Task: estimate the r2SCAN+U+rVV10 result for monoclinic iron aluminum iodide (FeAl₂I₈) [C2/m].
Answer: principal component of the electric field gradient at the iron site 20.6 ×10²¹ V/m², asymmetry parameter η of the Fe EFG tensor 0.22, principal component of the electric field gradient at the aluminum site -1.05 ×10²¹ V/m², asymmetry parameter η of the Al EFG tensor 0.49, size of the Al NMR quadrupolar coupling C_Q 3.72 MHz and highest-frequency Al NQR line 1.07 MHz

Q: What does r2SCAN+U give for orthorhombic strontium nickel oxide (Sr₃Ni₂O₅) [Immm]?
A: The square root of the a-axis mean-square displacement of Sr at 298 K is 0.069 Å, the r.m.s. amplitude of vibration of strontium parallel to the b axis at 298 K is 0.070 Å, the root mean square atomic displacement (Sr, ∥ c, 298 K) is 0.068 Å, the square root of the a-axis mean-square displacement of Ni at 298 K is 0.072 Å, the r.m.s. amplitude of vibration of nickel parallel to the b axis at 298 K is 0.054 Å and the root mean square atomic displacement (Ni, ∥ c, 298 K) is 0.056 Å.

Q: What does PBEsol give for trigonal calcium yttrium zinc germanide (CaYZn₂Ge₂) [P-3m1]?
A: The mass per unit volume is 5.492 g/cm³, the average nearest-neighbor distance is 2.646 Å, the a is 4.177 Å, the c-axis lattice parameter is 8.104 Å and the Zn-site bond length averaged over the 3 nearest neighbours is 2.416 Å.

Task: estimate the r2SCAN result for tetragonal intermetallic YMg₆Zn₂ [P4/mmm].
Answer: DOS at the Fermi level 0.52 per eV per atom

Q: What does r2SCAN+rVV10 give for monoclinic SOF₂ [P2₁/c]?
A: The average Bader charge of S is 2.69 e, the average Bader charge of O is -1.32 e and the average Bader charge of F is -0.69 e.

Task: estimate the HSE06 + SOC result for electrons in HgZn3Se4 [Pmn21].
Answer: 900 K Seebeck coefficient when doped to 1e+18 carriers per cubic centimeter -369 μV/K, 900 K Seebeck coefficient when doped to 1e+19 carriers per cubic centimeter -184 μV/K and 900 K Seebeck coefficient when doped to 1e+20 carriers per cubic centimeter -62 μV/K

Q: What does r2SCAN give for La2RuAg [Amm2]?
A: The ħω_p is 3.52 eV, the root-mean-square Fermi velocity is 5.06 ×10⁵ m/s, the λ × ρ_0 is 20.8 ×10⁻¹⁶ Ω m², the plasma frequency along the direction where it is lowest is 3.38 eV, the max. plasma freq. is 3.61 eV and the resistivity–mean free path product along the best axis is 20.5 ×10⁻¹⁶ Ω m².

Q: What does r2SCAN give for a (01-12) slab of rhombohedral platinum boride (Pt₄B) [R-3m] (top layer 2 Pt, then Pt₂B)?
A: The tensile surface stress τ averaged over in-plane directions is 2.7 N/m.

Q: What does r2SCAN give for tetragonal WTa₄GeB₂ [I4/mcm]?
A: The worst-axis resistivity scaling figure of merit ρ_0 × λ is 24.6 ×10⁻¹⁶ Ω m².

Task: estimate the r2SCAN+rVV10 result for the (100) surface of RbSrCl3 [Pm-3m].
Answer: surface ionization potential (IP) 6.64 eV

Task: estimate the r2SCAN result for orthorhombic BaSi₂ (for T = 300 K).
Answer: ω at 50% κ_ph accumulation 31 1/cm and ω at 90% κ_ph accumulation 77 1/cm

Q: What does r2SCAN give for tetragonal titanium niobium iron boride (Ti₂NbFe₅B₂) [P4/mbm]?
A: The ħω_p is 1.95 eV, the root-mean-square Fermi velocity is 1.98 ×10⁵ m/s, the λ × ρ_0 is 27.4 ×10⁻¹⁶ Ω m², the plasma frequency along the direction where it is lowest is 1.76 eV, the max. plasma freq. is 2.29 eV and the resistivity–mean free path product along the best axis is 19.2 ×10⁻¹⁶ Ω m².

Q: What does r2SCAN give for tetragonal intermetallic MgHf₂ [I4/mmm]?
A: The average volume of magnesium atoms by Bader partitioning is 9.6 Å3 and the average volume of hafnium atoms by Bader partitioning is 28.7 Å3.

Experimentally, CaV2O6 (C2/m) has a = 10.063, b = 3.674, c = 7.04 Å (powder, synchrotron X-ray diffraction, on the paper's own axes).
Task: estimate the r2SCAN result for monoclinic calcium vanadium oxide (CaV₂O₆) [C2/m].
Answer: a 10.126 Å, b 3.641 Å, c-axis lattice parameter 7.143 Å and beta 103.56 °

Task: estimate the r2SCAN result for hexagonal sodium cobalt sulfide (Na₆CoS₄) [P6₃mc].
Answer: energy above the convex hull 0.0 meV atom⁻¹, cohesive energy (E_coh) 3.24 eV/atom and mass per unit volume 2.32 g/cm³

Task: estimate the r2SCAN result for a (11-1) slab of triclinic yttrium thorium boride (Y₅Th₃B₂₀) [P1].
Answer: γ_surf 1.61 J/m^2

Task: estimate the r2SCAN+rVV10 result for tetragonal intermetallic In₁₅SnBi₄ [P4/mmm].
Answer: average volume of indium atoms by Bader partitioning 25.9 Å3, average volume of tin atoms by Bader partitioning 28.4 Å3 and average volume of bismuth atoms by Bader partitioning 31.9 Å3

Q: What does HSE06 give for orthorhombic protactinium ruthenium vanadium oxide (PaRuV₂O₈) [Cmmm]?
A: The calculated minimum direct energy gap is 1.60 eV.

Task: estimate the r2SCAN+rVV10 with HSE06 band edges result for P on Sb's site in orthorhombic Sb2Se3 [Pnma] (site 4c at 0.03 0.25 0.17, in the growth that favours it most) (remark: further charges may be stable).
Answer: formation energy at the VBM for charge state +2 0.09 eV, formation energy at the VBM for charge state 0 0.37 eV, formation energy at the VBM for charge state -1 1.98 eV and formation energy at the VBM for charge state -2 2.90 eV

Task: estimate the r2SCAN with HSE06 band edges result for Ag vacancy in Ag5SbS4 [Cmc21] (site 8b at 0.19 0.06 0.35, in the growth that favours it most).
Answer: defect formation energy at mid-gap 0.03 eV

Task: estimate the r2SCAN result for Ti4NbCo5 [P4/mmm] (remark: doubtful).
Answer: magnetic moment 0.47 μ_B/atom

Q: What does HSE06 give for orthorhombic intermetallic YMnAl₂ [Cmcm]?
A: The calculated VBM–CBM gap is 0.00 eV.

Task: estimate the r2SCAN result for orthorhombic cerium aluminum sulfide (Ce₃AlS₆) [Cmc2₁].
Answer: conduction-band effective mass along a 9.0 m_e, electron m* (∥ c) 11 m_e and m_e* along b 20 m_e

Q: What does r2SCAN+rVV10 give for amorphous 94.2ZrO₂·5.8Ta₂O₅ (remark: a learned potential made the glass)?
A: The dielectric constant (electronic part) is 4.72 and the static permittivity ε_s is 25.1.